CsLaTl2I6 (R3), keeping the RbLaTl2I6 lattice; SevenNet-0 (machine-learned potential); lowest optical phonon at the zone centre (negative if imaginary) 18.48 cm⁻¹
ordered NbAs0.5P0.5 (R3m); PBEsol; lowest optical phonon at the zone centre (negative if imaginary) 158.4 cm⁻¹
GaSc3Se3Te3 (Pm); r2SCAN+rVV10; lowest optical phonon at the zone centre (negative if imaginary) 43.89 cm⁻¹
Hf2InN (P63/mmc), under biaxial strain of +1% in the (11-20) plane; PET-MAD-S 1.6 (machine-learned potential); lowest optical phonon at the zone centre (negative if imaginary) 43.63 cm⁻¹
ordered Ga0.4Sc0.4Al0.2N (R3m); r²SCAN; lowest optical phonon at the zone centre (negative if imaginary) 102.6 cm⁻¹
RuPdGa2 (Fm-3m); PET-OMat-S (machine-learned potential); lowest optical phonon at the zone centre (negative if imaginary) 146.9 cm⁻¹
MgPtPdSi (F-43m); HSE06; lowest optical phonon at the zone centre (negative if imaginary) 90.88 cm⁻¹
Ruddlesden-Popper Sr2TiO4, shear strain of +4.5% between the [100] and [001] directions; r²SCAN; lowest optical phonon at the zone centre (negative if imaginary) 116.5 cm⁻¹; mean electronic relative permittivity 4.558; long-wavelength refractive index (mean over directions) 2.135; vs experiment: unstrained Sr2TiO4 (I4/mmm): electronic permittivity 4.5 (powder, infrared reflectivity fit)
berndtite (SnS2) (P-3m1); LDA; lowest optical phonon at the zone centre (negative if imaginary) 202.7 cm⁻¹
Sr2Mg3O5 (Immm), +1.6% uniaxial strain along [001]; HSE06; lowest optical phonon at the zone centre (negative if imaginary) -100.9 cm⁻¹
Cs2PbZn2O4 (C2/m); MACE-MPA-0+D3(BJ) (machine-learned potential); lowest optical phonon at the zone centre (negative if imaginary) -38.29 cm⁻¹
MgTe (P42/mnm), under 4 GPa; PET-OMat-S (machine-learned potential) (remark: doubtful: the result may have an error that comes from the set-up or the analysis); lowest optical phonon at the zone centre (negative if imaginary) 29.93 cm⁻¹
Ti4AgAl3 (I4/mmm); HSE06; lowest optical phonon at the zone centre (negative if imaginary) 127.8 cm⁻¹
HfSn2O6 (P-31m), uniaxial strain ε = +2.4% along [0001]; LC-ωPBE; lowest optical phonon at the zone centre (negative if imaginary) 112.0 cm⁻¹
AuCoTe2 (P63/mmc); PET-MAD-S 1.6 (machine-learned potential); lowest optical phonon at the zone centre (negative if imaginary) 14.72 cm⁻¹
Ru4Ni5 (I4/mmm); HSE06; lowest optical phonon at the zone centre (negative if imaginary) 128.6 cm⁻¹
ordered Mg0.2Cd0.8Te (I-4m2); PET-OMat-S (machine-learned potential); lowest optical phonon at the zone centre (negative if imaginary) 28.68 cm⁻¹
cinnabar (HgS) (P3221); LDA; lowest optical phonon at the zone centre (negative if imaginary) 31.25 cm⁻¹
BeZnTe2 (Pmn21), uniaxial strain ε = +2.4% along [001]; PBEsol; lowest optical phonon at the zone centre (negative if imaginary) 51.34 cm⁻¹; mean electronic relative permittivity 8.283; long-wavelength refractive index (mean over directions) 2.878
TaPd5 (C2/m); r²SCAN; lowest optical phonon at the zone centre (negative if imaginary) 102.8 cm⁻¹
VPdGeSi (Pmn21); r²SCAN; lowest optical phonon at the zone centre (negative if imaginary) 102.6 cm⁻¹
K2MgGeO4 (I-4); r2SCAN+D3(BJ); lowest optical phonon at the zone centre (negative if imaginary) 100.4 cm⁻¹; mean electronic relative permittivity 2.674; long-wavelength refractive index (mean over directions) 1.635; birefringence (extraordinary less ordinary index) -0.013
HfRuI6 (P-31m); r2SCAN+D3(BJ); lowest optical phonon at the zone centre (negative if imaginary) -46.97 cm⁻¹
MgInBi (F-43m); PET-OMat-S (machine-learned potential); lowest optical phonon at the zone centre (negative if imaginary) 43.24 cm⁻¹
Be4ZnSe5 (R3m); PBEsol; lowest optical phonon at the zone centre (negative if imaginary) 47.41 cm⁻¹; mean electronic relative permittivity 6.332; mean lattice thermal conductivity at 300 K 30.22 W/(m K); lattice thermal conductivity across the c axis at 300 K 37.68 W/(m K); mean lattice thermal conductivity at 300 K with a single isotope of each element 39.25 W/(m K); long-wavelength refractive index (mean over directions) 2.516
Al2B3N4Sb (Imm2); PBEsol; lowest optical phonon at the zone centre (negative if imaginary) 66.28 cm⁻¹
Cs2VI3F (Immm), uniaxial strain ε = +1% along [010]; HSE06; lowest optical phonon at the zone centre (negative if imaginary) 27.55 cm⁻¹
BaBi2O4 (Cmcm); HSE06; lowest optical phonon at the zone centre (negative if imaginary) -168.8 cm⁻¹
Rb2NaAgTiS4 (C222), on the lattice of Rb2NaAgTiSe4; PBEsol; lowest optical phonon at the zone centre (negative if imaginary) 12.56 cm⁻¹; mean electronic relative permittivity 3.868; long-wavelength refractive index (mean over directions) 1.967
YAu4Ag2 (I4/mmm); PET-MAD-S 1.6 (machine-learned potential); lowest optical phonon at the zone centre (negative if imaginary) 46.02 cm⁻¹
ZrPd3Au2 (Cmmm), +2% biaxial strain in the (001) plane, other dimensions held; MACE-MPA-0 (machine-learned potential); lowest optical phonon at the zone centre (negative if imaginary) 68.00 cm⁻¹
ordered Mg0.8Zn0.2Se (I-4m2); PBEsol; lowest optical phonon at the zone centre (negative if imaginary) 45.43 cm⁻¹; mean electronic relative permittivity 5.204; long-wavelength refractive index (mean over directions) 2.281; birefringence (extraordinary less ordinary index) -0.028